| Formula | Symmetry | Theory | Remark | Result | measured |
|---|---|---|---|---|---|
| FeRh2Ir2 | Immm | DFT (r2SCAN) | - | modulus of elasticity in shear 153 GPa; Young's modulus 390 GPa; Poisson's ratio (μ) 0.27; theoretical density 15.7 g cm⁻³; K 283 GPa; elastic anisotropy index Aᵁ 0.33 | - |
| Cr₂Se₃ (chromium selenide) | C2/m | DFT (r2SCAN) | metallic, and in good metals electrons carry most of the heat | bulk-to-shear modulus ratio 1.71; longitudinal speed of sound 4.76 km s⁻¹; speed of sound (transverse waves) 2.73 km s⁻¹; average sound speed v_avg 3.03 km s⁻¹; Debye characteristic temperature 332 K; theoretical minimum κL 0.77 W/m-K | Cr2Se3 (R-3): longitudinal speed of sound 4.1 km/s, transverse speed of sound 2.5 km/s (polycrystal, quoted from Zhang et al.) |
| Y4IrGe8 | Pmm2 | DFT (r2SCAN) | - | mean imaginary part of the interband dielectric function from 800 to 2500 nm 38 | - |
| β-Mo₂HfO₈ | - | DFT (r2SCAN) | - | modulus of the molybdenum nuclear quadrupole coupling e²Qq/h 8.13 MHz; highest-frequency Mo NQR line 2.27 MHz | - |